[DFT-r2SCAN] 211 MAX phase Nb2AlC (remark: without LO-TO splitting): highest Γ-point phonon frequency = 634 1/cm
[DFT-PBEsol] intermetallic Hf2Mn3Ir (space group #166), -2% equibiaxial strain in (11-20) (remark: not the ground state; doubtful; without LO-TO splitting): highest Γ-point phonon frequency = 337 1/cm
[N12] Cs2SnCl5I (space group #107) (remark: without LO-TO splitting): highest Γ-point phonon frequency = 289 1/cm
[DFT-PBEsol] ZnV2O6 (zinc vanadium oxide) (space group #5), -1.5% equibiaxial strain in (100) (remark: without LO-TO splitting): highest Γ-point phonon frequency = 957 1/cm [experiment: unstrained ZnV2O6 (C2/m): highest zone-centre phonon 914 cm⁻¹ (powder, Raman)]
[PET-MAD-S 1.6 (machine-learned potential)] Sc2Ag2Cu2InSn (space group P-4m2) (remark: without LO-TO splitting): highest Γ-point phonon frequency = 226 1/cm
[r²SCAN+D3(BJ)] V3S2 (space group I4/mmm), at 1.5 GPa (remark: without LO-TO splitting): highest Γ-point phonon frequency = 418 1/cm
[DFT-r2SCAN] KScHBP2O9 (space group P-1) (remark: without LO-TO splitting): highest Γ-point phonon frequency = 3692 1/cm
[DFT-r2SCAN] Li2SiS3 (space group #9) (remark: without LO-TO splitting): highest Γ-point phonon frequency = 596 1/cm
[DFT-r2SCAN] Ta3O6N (space group #8) (remark: has imaginary modes; without LO-TO splitting): highest Γ-point phonon frequency = 1039 1/cm
[DFT-PBEsol] theta-Al2O3, at 1.5 GPa (remark: without LO-TO splitting): highest Γ-point phonon frequency = 826 1/cm [experiment: Al2O3 (corundum, R-3c) at ambient pressure: highest zone-centre phonon 751 cm⁻¹ (ceramic, Raman backscattering)]
[DFT-r2SCAN] Rb2SnHg2Te4 (rubidium tin mercury telluride) (space group #12) (remark: without LO-TO splitting): highest Γ-point phonon frequency = 141 1/cm
[optB86b-vdW] intermetallic Rh3Co (space group #221) (remark: without LO-TO splitting): highest Γ-point phonon frequency = 218 1/cm